First-principles data

Crystal  Space group  System  Theory  Remark  Result  experimental value
B  Pnnm  -  DFT-r2SCAN  -  equilibrium volume at 300 K 7.08 Å³/atom; density at 300 K 2.53 g/cm^3; static-lattice bulk modulus 225 GPa; incompressibility at 0 K 216 GPa; incompressibility at 300 K 215 GPa; C<sub>p</sub>(300 K) 11.5 J/(mol K)  density = 2.52 g/cm³ (γ (orthorhombic)), bulk modulus = 227 GPa (γ (orthorhombic)); B (R-3m): volume = 7.84 Å³/atom (297 K, diffraction); B (phase not stated): heat capacity = 2.65 cal/(mol K) (298.16 K, crystalline, low-temperature calorimetry)
Y<sub>4</sub>AlSe<sub>3</sub>  Cmmm  -  r2SCAN+rVV10  -  hull distance 40 meV per atom; E<sub>coh</sub> 5.29 eV atom⁻¹; DOS at the Fermi level 0.37 per eV per atom; Sommerfeld constant without mass enhancement 6.96 mJ/(mol K²); mass density 5.22 g/cm^3  -
PdPt<sub>4</sub>InGe  P4/mmm  -  DFT-r2SCAN  -  hull distance 0.0 meV per atom; E<sub>coh</sub> 5.21 eV atom⁻¹; DOS at the Fermi level 0.34 per eV per atom; Sommerfeld constant without mass enhancement 5.60 mJ/(mol K²); mass density 15.66 g/cm^3; energy of formation including the spin-orbit interaction -0.448 eV atom⁻¹  -
Ti<sub>4</sub>PtAg  P4/mmm  -  PBEsol+DMFT  -  γ<sub>el</sub> 9.696 mJ/(mol K²)  -
NiIr  Pnma  -  DFT-r2SCAN  -  hull distance 64 meV per atom; E<sub>coh</sub> 5.85 eV atom⁻¹; DOS at the Fermi level 1.17 per eV per atom; Sommerfeld constant without mass enhancement 5.50 mJ/(mol K²); mass density 16.73 g/cm^3; energy of formation including the spin-orbit interaction 0.026 eV atom⁻¹  -
MnNi2RhN  P4/mmm  -  DFT-r2SCAN  -  hull distance 89 meV per atom; E<sub>coh</sub> 4.70 eV atom⁻¹; DOS at the Fermi level 0.69 per eV per atom; Sommerfeld constant without mass enhancement 8.15 mJ/(mol K²); mass density 8.71 g/cm^3  -
CuAl2-type Ta2Ni  I4/mcm  -  PET-OMAD-S (machine-learned potential)  -  entropy at 298.15 K 108.09 J/(mol K)  -
amorphous hafnium niobium aluminum oxide (Nb/(Hf+Nb+Al) = 0.23, Al/(Hf+Nb+Al) = 0.18)  -  -  r2SCAN+rVV10  a learned potential made the glass  vibrational entropy at 300 K 2.24 k_B per atom; zero-point vibrational energy (ZPVE) 72.6 meV per atom  -
Sc5Mg2Ir2Pd  P4/mbm  -  DFT-r2SCAN  -  hull distance 87 meV per atom; E<sub>coh</sub> 4.82 eV atom⁻¹; DOS at the Fermi level 0.97 per eV per atom; Sommerfeld constant without mass enhancement 22.8 mJ/(mol K²); mass density 6.13 g/cm^3; energy of formation including the spin-orbit interaction -0.617 eV atom⁻¹  -
Sc<sub>4</sub>In<sub>5</sub>Al<sub>2</sub>  P2/m  -  DFT-r2SCAN  -  hull distance 21 meV per atom; E<sub>coh</sub> 3.69 eV atom⁻¹; DOS at the Fermi level 0.45 per eV per atom; Sommerfeld constant without mass enhancement 11.8 mJ/(mol K²); mass density 5.66 g/cm^3  -
Ba<sub>2</sub>CaB<sub>6</sub>O<sub>12</sub>  R-3  -  DFT-r2SCAN  -  C<sub>V</sub>,m at 50 K 69 J/(mol K); C<sub>V</sub>,m at 100 K 151 J/(mol K); C<sub>V</sub>,m at 200 K 248 J/(mol K); C<sub>V</sub>,m at 298 K 315 J/(mol K); C<sub>V</sub>,m at 600 K 428 J/(mol K); C<sub>V</sub>,m at 1000 K 481 J/(mol K)  -
BiCrWO<sub>6</sub>  P4<sub>2</sub>nm  -  r2SCAN+U  -  C<sub>V</sub>,m at 50 K 30.6 J/(mol K); C<sub>V</sub>,m at 100 K 72.9 J/(mol K); C<sub>V</sub>,m at 200 K 137.7 J/(mol K); C<sub>V</sub>,m at 298 K 172.8 J/(mol K); C<sub>V</sub>,m at 600 K 208.8 J/(mol K); C<sub>V</sub>,m at 1000 K 218.7 J/(mol K)  -
C4H3KN2O4  C2/c  -  r2SCAN+rVV10  -  entropy of lattice vibrations at 50 K 28 J/(mol K); entropy of lattice vibrations at 100 K 74 J/(mol K); entropy of lattice vibrations at 200 K 151 J/(mol K); entropy of lattice vibrations at 298 K 213 J/(mol K); entropy of lattice vibrations at 600 K 360 J/(mol K); entropy of lattice vibrations at 1000 K 498 J/(mol K)  -
MgInN  P4/nmm  -  PET-MAD, harmonic, on a structure that the potential relaxed and DFT didn't  -  edge ratio ν<sub>high</sub>/ν<sub>low</sub> of the lowest-lying vibrational band gap predicted by an ML potential (1 for a gapless spectrum) 1.03; ZPE (MLIP) 56.3 meV per atom; S<sub>vib</sub> (298 K, MLIP) 76.5 J/(mol K)  -
Hf<sub>3</sub>PdNi<sub>2</sub>  P4/mmm  -  PBEsol+DMFT  -  γ<sub>el</sub> 14.124 mJ/(mol K²)  -
Cr<sub>8</sub>P<sub>5</sub>  Amm2  -  DFT-r2SCAN  -  hull distance 20 meV per atom; E<sub>coh</sub> 3.88 eV atom⁻¹; DOS at the Fermi level 0.39 per eV per atom; Sommerfeld constant without mass enhancement 12.1 mJ/(mol K²); mass density 5.35 g/cm^3  -
CoCuAl(100) surface  P2<sub>1</sub>/m  7.7 Å film  PBEsol+DMFT  -  γ<sub>el</sub> 36.06 mJ/(mol K²)  -
Ba3Pd2Ag7  R-3m  -  DFT-r2SCAN  -  hull distance 90 meV per atom; E<sub>coh</sub> 3.10 eV atom⁻¹; DOS at the Fermi level 0.52 per eV per atom; Sommerfeld constant without mass enhancement 14.6 mJ/(mol K²); mass density 8.18 g/cm^3  -
CaTi<sub>4</sub>Te<sub>8</sub>  R-3m  -  r2SCAN+rVV10  -  hull distance 56 meV per atom; E<sub>coh</sub> 4.19 eV atom⁻¹; DOS at the Fermi level 0.56 per eV per atom; Sommerfeld constant without mass enhancement 17.2 mJ/(mol K²); mass density 5.41 g/cm^3; energy of formation including the spin-orbit interaction -0.955 eV atom⁻¹  -
FeAu<sub>5</sub>  P-62m  -  DFT-r2SCAN  -  hull distance 64 meV per atom; E<sub>coh</sub> 3.57 eV atom⁻¹; DOS at the Fermi level 0.38 per eV per atom; Sommerfeld constant without mass enhancement 5.34 mJ/(mol K²); mass density 17.07 g/cm^3; energy of formation including the spin-orbit interaction 0.052 eV atom⁻¹  -
Tb<sub>11</sub>CdAuGe<sub>8</sub>Si<sub>3</sub>O<sub>42</sub>  C2/m  -  r2SCAN, harmonic  -  harmonic vibrational entropy at 298 K from r2SCAN 1175 J/(mol K); highest Γ-point phonon frequency without LO-TO splitting (r2SCAN) 771 1/cm; largest imaginary phonon frequency (r2SCAN, given as negative, 0 if none) 0 1/cm; r2SCAN wavenumber of the lowest Γ-point optical phonon (negative when imaginary) 20 1/cm; centre of gravity of the r²SCAN vibrational density of states 388 1/cm; r2SCAN-calculated energy of zero-point motion 72.2 meV per atom  -
MnFe<sub>3</sub>Al<sub>2</sub>  Cmmm  at 4 GPa  PBEsol+DMFT  -  γ<sub>el</sub> 69.84 mJ/(mol K²)  -
Zr<sub>2</sub>Al  I4/mcm  -  DFT-r2SCAN  -  hull distance 47 meV per atom; E<sub>coh</sub> 5.35 eV atom⁻¹; DOS at the Fermi level 0.94 per eV per atom; Sommerfeld constant without mass enhancement 6.63 mJ/(mol K²); mass density 5.51 g/cm^3  Zr2Al (phase not stated): density = 5.654 g/cm³ (X-ray density)
1T-TaTe<sub>2</sub>  P-3m1  -  r2SCAN+rVV10  -  hull distance 39 meV per atom; E<sub>coh</sub> 4.84 eV atom⁻¹; DOS at the Fermi level 0.59 per eV per atom; Sommerfeld constant without mass enhancement 4.17 mJ/(mol K²); mass density 8.83 g/cm^3; energy of formation including the spin-orbit interaction -0.383 eV atom⁻¹  TaTe2 (C2/m): density = 9.4 g/cm³